HfPdZn in #63
functional: r2SCAN
modulus of rigidity: 53.4 GPa
elastic modulus: 143 GPa
ν: 0.34
mass per unit volume: 11.5 g/cm^3
hydrostatic bulk modulus: 152 GPa
elastic anisotropy (universal index): 0.68

Bi2GeO5 in Cmc21, O vacancy, site 8b at 0.25 0.01 0.72
functional: DD-RSH-CAM
remark: further charges may be stable
(0/2+) charge transition level above the VBM: 3.12 eV
(0/2+) charge transition level below the CBM: 1.76 eV

Cu3PSe2S2 in Pmn21
functional: r2SCAN
Pugh's ratio B/G: 2.30
v_l: 5.03 km s⁻¹
shear sound velocity: 2.64 km s⁻¹
mean sound speed: 2.95 km s⁻¹
Debye temperature: 331 K
minimum phonon thermal conductivity: 0.81 W m⁻¹ K⁻¹

Sr2NiMoO6 in Fm-3m
functional: r2SCAN+U
atomic volume: 12.2 Å3/atom
experimental value: Sr2NiMoO6 (I4/m): volume = 12.16 Å³/atom (diffraction)

Ca₂HgNBi in #123
functional: PBEsol
elastic constant C33: 98.75 GPa
elastic constant C44: 38.79 GPa
Voigt-Reuss-Hill Poisson ratio ν_VRH: 0.275
polycrystalline longitudinal sound velocity: 3.765 km s⁻¹
shear sound speed (polycrystalline): 2.097 km s⁻¹
Debye temperature from elastic constants: 249.2 K

HgCd₃S₄ in #215, electron self-trapping
functional: r2SCAN+rVV10
remark: no self-trapped carrier was found
polaron self-trapping energy: 0.00 eV

ScZr₉In₂ in #123
functional: r2SCAN
electric field gradient (EFG) V_zz at scandium nuclei: -1.11 ×10²¹ V/m²
asymmetry parameter of the electric field gradient at Sc: 0.00
abs(C_Q) for Sc: 5.90 MHz
maximum scandium nuclear quadrupole resonance (NQR) frequency: 1.26 MHz
electric field gradient (EFG) V_zz at indium nuclei: 1.90 ×10²¹ V/m²
asymmetry parameter of the electric field gradient at In: 0.00

diamond cubic Si in #227, H interstitial next to a Zn substitutional
functional: r2SCAN
association energy (Zn_Si[-] + Hᵢ[+] → (Zn_Si–Hᵢ)[0], energy released on pairing): 1.40 eV
association energy (Zn_Si[2-] + Hᵢ[+] → (Zn_Si–Hᵢ)[-], energy released on pairing): 1.73 eV

KNa₃Li₄(O₂)₄ in #164, (101̄2)-oriented surface
functional: r2SCAN
surface energy per unit area: 0.56 J/m2

W₂Fe₂₁P₆ in #225
functional: HSE06
computed bandgap: 0.00 eV

CsVMo₂O₈ in #164
functional: HSE06
high-frequency dielectric constant: 3.20
n: 1.79
birefringence Δn: 0.121
optical reflectivity at photon energies below E_g: 0.080
electronic polarizability α_e: 23.0 Å³ per formula unit

Na₂LiGaI₄ in #139
functional: PET-OMat-S (machine-learned potential)
Hill shear modulus: 8.89 GPa
Hill-averaged Young's modulus: 22.53 GPa
elastic constant C11: 31.99 GPa
elastic constant C12: 6.08 GPa
elastic constant C13: 8.38 GPa
elastic constant C33: 35.58 GPa

Ba₂MgB₆O₁₂ in #148, (011̄5)-oriented surface, terminated by 2 O over O
functional: r2SCAN
computed band gap at the surface: 4.73 eV

WN in P63mc, +1.6% biaxial strain in the (0001) plane, other dimensions held
functional: r2SCAN
remark: doubtful
E(ε) − E(0): 12.30 meV per atom

La₂H₄Se in #166
functional: r2SCAN
modulus of rigidity: 45.4 GPa
elastic modulus: 112 GPa
ν: 0.24
mass per unit volume: 5.55 g/cm^3
hydrostatic bulk modulus: 71.3 GPa
elastic anisotropy (universal index): 0.37

Pd7Se4 in P21212, (100) surface, ending in Pd over Se
functional: r2SCAN
surface energy per unit area: 0.96 J/m2

Ti2Ni2GaBi in I-42d
functional: r2SCAN
remark: without LO-TO splitting
highest-frequency Γ mode without LO–TO splitting: 286 cm^-1

K₂TbIO₆ in #225
functional: HSE06
remark: 4f levels left out
computed minimum vertical gap between the valence and conduction bands: 4.27 eV
computed electronic band gap E_g with SOC included: 4.23 eV
computed lowest direct bandgap including spin-orbit interaction: 4.27 eV

Hf₆N₆TeS₂ in #162
functional: mBEEF
atomic volume: 14.7 Å3/atom

Sr₂In in #189
functional: PET-OMAD-S (machine-learned potential)
bulk modulus B_0: 21 GPa

TiNi₄Au in #216
functional: optB88-vdW
formation energy from the elements: -0.33 eV per atom

Cd₃BeO₄ in #31
functional: r2SCAN
E_hull: 107 meV per atom
cohesive energy of the solid: 3.88 eV per atom
mass per unit volume: 6.46 g/cm^3

LaGaTeO₆ in #163
functional: r2SCAN
atomic volume: 13.4 Å3/atom

C4H8Li2O8 in P-1
functional: r2SCAN+rVV10 shifted to the HSE06 gap
photon energy hν at the 1 per micron onset of direct absorption: 6.48 eV
computed optical absorption onset relative to E_g: 0.03 eV
photon energy hν at the 10 per micron onset of direct absorption: 7.28 eV
direct absorption coefficient at 589 nm: 0.00 per μm
η_max of an ideal 0.5 μm thick solar cell (direct transitions only): 0.0 %

LaFeCoGe2 in I-4m2
functional: r2SCAN + spin-orbit coupling
orbital moment μ_L of Co with magnetisation parallel to [1 1̄ 0]: 0.091 Bohr magnetons

Au on GaAs(110)
functional: r2SCAN
energy per unit interface area: 0.66 J/m2

Ag₂ZnBr₄ in #121
functional: r2SCAN + spin-orbit coupling
spin splitting ΔE_VB: 0.00 meV
α (VB spin splitting): 0.12 eV Å
energy separation of the spin-split conduction bands: 0.00 meV

La₂RuIrIn₄ in #38
functional: r2SCAN
bare intraband plasma frequency ħω_p: 3.41 eV
lowest bare plasma energy over all polarisations: 2.99 eV
position of the lowest plasmon resonance: 12.50 eV
solar absorptivity of the opaque material: 49 %
luminous transmittance T_lum for a 10 nm thin film: 23 %
width of the hyperbolic frequency range: 0.00 eV

CaNb₂S₄ in #57
functional: r2SCAN
electric field gradient (EFG) V_zz at calcium nuclei: -2.86 ×10²¹ V/m²
asymmetry parameter of the electric field gradient at Ca: 0.51
abs(C_Q) for Ca: 2.82 MHz
maximum calcium nuclear quadrupole resonance (NQR) frequency: 0.589 MHz

Rb2ZnCl4 in Pnma
functional: r2SCAN+rVV10
formation energy from the elements: -1.99 eV per atom

LiScTeS4 in Imma
functional: r2SCAN
electron effective mass along b: 0.18 m_e
conduction-band effective mass along c: 0.57 m_e
electron effective mass along a: 0.62 m_e

Cs₂MnF₅ in #123
functional: r2SCAN+U
effective mass of holes in the c direction: 1.0 m_e